According to r2SCAN meta-GGA, SnHgRb$_{2}$Te$_{4}$ (I$\bar{4}$2m, tetragonal) has a volume of 37 Å³ per atom. Experimentally, SnHgRb2Te4 (I-42m) has a volume of 35.31 Å³/atom (100 K, diffraction).

At the r2SCAN meta-GGA level, Ho2S3 (P21/m) shows a mean Bader basin volume (Ho) of 15.4 Å³ and a mean Bader basin volume (S) of 28.8 Å³.

At the r2SCAN meta-GGA level, NiCoCeAs$_{2}$ (P4/nmm, tetragonal) (ε_[110] = -3.6%, uniaxial) shows a lattice constant a of 4.127 Å, a lattice constant c of 9.270 Å, a density of 8.582 g/cm³, a mean distance to the nearest neighbour of 2.485 Å, a shortest distance from Ce to its first shell of neighbours of 3.039 Å and a longest distance from Ce to its first shell of neighbours of 3.548 Å.

According to r2SCAN meta-GGA, CrAl$_{2}$S$_{4}$ (P$\bar{1}$, triclinic) has a vibrational free energy (50 K) of 47 meV/atom, a vibrational free energy (100 K) of 45 meV/atom, a vibrational free energy (200 K) of 33 meV/atom, a vibrational free energy (298 K) of 12 meV/atom, a vibrational free energy (600 K) of -93 meV/atom and a vibrational free energy (1000 K) of -289 meV/atom.

According to B3LYP, Ba2SmInTe5 (Cmc21) has a lattice constant a of 4.650 Å, a lattice constant b of 21.094 Å and a lattice constant c of 14.675 Å. As measured, it has a = 4.535, b = 20.151, c = 14.086 Å (153 K, diffraction, on the paper's own axes).

At the r2SCAN meta-GGA level, InBiBa$_{2}$S$_{5}$ (Cmc2$_{1}$, orthorhombic) shows a r2SCAN gap without the coupling of 1.83 eV. Experimentally, InBiBa2S5 (Cmc21) has a band gap of 1.55 eV.

According to r2SCAN meta-GGA, Pd5ZnSe (P4/mmm) (remark: without LO-TO splitting) has a top optical phonon of 219 cm⁻¹.

At the r2SCAN meta-GGA level, InPt$_{2}$Sc (P6$_{3}$/mmc, hexagonal) shows a calculated band gap with spin-orbit coupling of 0.00 eV.

At the r2SCAN meta-GGA level, a neutral Ga vacancy in In4Ga (P4/nbm) (Ga-rich) shows a unrelaxed formation energy of 0.57 eV.

At the DFT-LDA level, AgNaC$_{2}$ (P4/mmm, tetragonal) shows a lowest optical phonon at the zone centre (negative if imaginary) of 100.2 cm⁻¹.

At the PBEsol+DMFT level, δ-Ni$_{3}$Ta (+2% [100] uniaxial strain, lateral dimensions fixed) shows a largest lasting moment of a d shell in the paramagnet of 0.075 μB, a largest instantaneous moment of a d shell of 1.037 μB and a mass enhancement of the quasiparticles of 1.277.

At the r2SCAN meta-GGA level, Nb$_{2}$InLuO$_{8}$ (Cm, monoclinic) shows a density of 5.745 g/cm³, a mean distance to the nearest neighbour of 1.951 Å, a lattice constant a of 13.24 Å, a lattice constant b of 3.925 Å, a lattice constant c of 7.019 Å and a β of the conventional cell of 106.9 °.

According to optB86b-vdW, the point defect Lu$_{\mathrm{Mo}}$ (site 1 of 2) in MoN (molybdenum mononitride) (P6$_{3}$/mmc, hexagonal) (on 1 of 16 sublattice sites) (remark: doubtful: it includes the strain energy of another functional's geometry) has a substitution energy of -1.9 eV.

According to DD-r2SCANH, CSe$_{2}$ (carbon diselenide) (Pa$\bar{3}$, cubic) has a calculated band gap of 4.1 eV.

At the r2SCAN meta-GGA level, ZrCa$_{2}$S$_{4}$ (Pbam, orthorhombic) (300 K) shows a frequency below which heat is carried in 100 nm grains (50%) of 81 cm-1 and a frequency below which heat is carried in 100 nm grains (90%) of 207 cm-1.

According to HSE06 hybrid DFT, CoNiGe2 (Pmc21) has a volume of 13 Å³ per atom.

At the r2SCAN+rVV10 level, PdSe$_{2}$ monolayer/TaSe$_{2}$ shows a unrelaxed work of separation of 0.303 J/m², a spacing of 3.10 Å, a work function of the contact of 5.60 eV and a change of vacuum level on adding the sheet of -0.176 eV.

According to r2SCAN meta-GGA, LiSrMgSn2 (I-4m2) has a volume of 27 Å³ per atom.

At the r2SCAN meta-GGA level, Co$_{2}$B (dicobalt boride) (I4/mcm, tetragonal) shows a colour CIELAB (L*) of 78, a colour CIELAB (a*) of 4, a colour CIELAB (b*) of 0.00 and a colour CIELAB (C*) of 4.

According to r2SCAN and r2SCAN+rVV10, InCuTeS (Cc, monoclinic) has a static permittivity of 14.

At the r2SCAN+rVV10 level, the Au(001)/Pd$_{2}$Si(0001) interface shows a work of separation of 2.68 J/m², a work of adhesion (at most twice the metal's surface energy) of 2.68 J/m², a contact angle of 22 degrees and a spacing of 1.89 Å.

According to r2SCAN + SOC, C$_{9}$H$_{15}$ClN$_{2}$O$_{3}$ (P2$_{1}$, monoclinic) has a r2SCAN gap with the coupling of 3.85 eV.

At the HSE06 + SOC level, holes in Rb6Si2O7 (P21/c) shows a Seebeck coefficient at 900 K (doping 1e+18 per cm³) of 775 μV/K, a Seebeck coefficient at 900 K (doping 1e+19 per cm³) of 577 μV/K, a Seebeck coefficient at 900 K (doping 1e+20 per cm³) of 378 μV/K and a Seebeck coefficient at 900 K (doping 1e+21 per cm³) of 179 μV/K.

According to r2SCAN meta-GGA, Pt$_{2}$Pd$_{5}$Ni$_{2}$ (C2/m, monoclinic) has a site moments (Ni) of 1.16 μB and a site moments (Pt) of 0.39 μB.